Simulation summary

NbW3 (space group Fm-3m) by PET-OMAD-S (machine-learned potential) -> mean linear thermal expansion coefficient at 300 K 5.064 10⁻⁶/K, mean Grüneisen parameter at 300 K 1.606, heat capacity at constant pressure at 300 K 95.16 J/(mol K), entropy at 298.15 K 130.76 J/(mol K)
B1 rubidium chloride (RbCl) by PBEsol -> mean linear thermal expansion coefficient at 300 K 37.23 10⁻⁶/K, mean Grüneisen parameter at 300 K 1.605, heat capacity at constant pressure at 300 K 51.64 J/(mol K), entropy at 298.15 K 95.08 J/(mol K) [experiment: linear thermal expansion coefficient = 36.1 10⁻⁶/K (300 K), Grüneisen parameter = 1.57 (NaCl structure, 298 K, thermal expansion data), heat capacity = 52.4 J/(mol K) (298.15 K, evaluated compilation), standard entropy = 95.9 J/(mol K) (298.15 K, evaluated compilation)]
C (space group Fd-3m), at 9 GPa by PBE -> mean linear thermal expansion coefficient at 300 K 0.971 10⁻⁶/K, mean Grüneisen parameter at 300 K 0.741, heat capacity at constant pressure at 300 K 6.163 J/(mol K), entropy at 298.15 K 2.330 J/(mol K) [experiment: C (diamond, Fd-3m) at ambient pressure: linear thermal expansion coefficient = 1 10⁻⁶/K (300 K, type IIa), Grüneisen parameter = 1.1 (293 K, from expansion), heat capacity = 6.03 J/(mol K) (293 K, CVD diamond), standard entropy = 2.44 J/(mol K) (298 K, third-law calorimetry)]
monoclinic CdMgTe₂ (space group Cm, monoclinic) by PBEsol -> mean linear thermal expansion coefficient at 300 K 2.990 10⁻⁶/K, mean Grüneisen parameter at 300 K 0.295, heat capacity at constant pressure at 300 K 95.76 J/(mol K), entropy at 298.15 K 174.40 J/(mol K)
B2 RhAl (space group Pm-3m) by PBEsol -> mean linear thermal expansion coefficient at 300 K 8.595 10⁻⁶/K, mean Grüneisen parameter at 300 K 1.943, heat capacity at constant pressure at 300 K 45.44 J/(mol K), entropy at 298.15 K 50.18 J/(mol K)
B1 scandium monosulfide (ScS) by PBEsol -> mean linear thermal expansion coefficient at 300 K 12.37 10⁻⁶/K, mean Grüneisen parameter at 300 K 1.870, heat capacity at constant pressure at 300 K 46.24 J/(mol K), entropy at 298.15 K 52.28 J/(mol K)
CsCl-type CaTl (space group Pm-3m) by PBEsol -> mean linear thermal expansion coefficient at 300 K 20.05 10⁻⁶/K, mean Grüneisen parameter at 300 K 1.526, heat capacity at constant pressure at 300 K 50.74 J/(mol K), entropy at 298.15 K 95.78 J/(mol K)
Y4Sb3P (space group Pm-3m) by PBEsol -> mean linear thermal expansion coefficient at 300 K 12.06 10⁻⁶/K, mean Grüneisen parameter at 300 K 1.715, heat capacity at constant pressure at 300 K 194.80 J/(mol K), entropy at 298.15 K 297.76 J/(mol K)
hexagonal tantalum diboride (TaB2) by PBEsol -> mean linear thermal expansion coefficient at 300 K 6.015 10⁻⁶/K, mean Grüneisen parameter at 300 K 1.886, heat capacity at constant pressure at 300 K 50.25 J/(mol K), entropy at 298.15 K 47.37 J/(mol K) [experiment: linear thermal expansion coefficient = 8.2 10⁻⁶/K, heat capacity = 48.12 J/(mol K) (298.15 K), standard entropy = 44.4 J/(mol K) (298 K)]
B2 RuSc (space group Pm3̄m, cubic) by PET-OMAD-S (machine-learned potential) -> mean linear thermal expansion coefficient at 300 K 8.993 10⁻⁶/K, mean Grüneisen parameter at 300 K 1.555, heat capacity at constant pressure at 300 K 47.28 J/(mol K), entropy at 298.15 K 62.12 J/(mol K)
3C-silicon carbide (SiC) by PBE -> mean linear thermal expansion coefficient at 300 K 2.511 10⁻⁶/K, mean Grüneisen parameter at 300 K 0.735, heat capacity at constant pressure at 300 K 27.58 J/(mol K), entropy at 298.15 K 17.262 J/(mol K) [experiment: linear thermal expansion coefficient = 4.2 10⁻⁶/K (3C), heat capacity = 26.9 J/(mol K) (cubic, 298 K), standard entropy = 16.6 J/(mol K) (cubic, 298 K); SiC (phase not stated): Grüneisen parameter = 0.76 (high-temperature value, thermal expansion)]
rock-salt lithium chloride (LiCl) by PET-OMAD-S (machine-learned potential) -> mean linear thermal expansion coefficient at 300 K 46.59 10⁻⁶/K, mean Grüneisen parameter at 300 K 2.072, heat capacity at constant pressure at 300 K 49.94 J/(mol K), entropy at 298.15 K 58.06 J/(mol K) [experiment: linear thermal expansion coefficient = 44.1 10⁻⁶/K (298 K), Grüneisen parameter = 1.69 (NaCl structure, 298 K, thermal expansion data), heat capacity = 48 J/(mol K) (298.15 K, evaluated compilation), standard entropy = 59.29 J/(mol K) (NaCl type, 298 K)]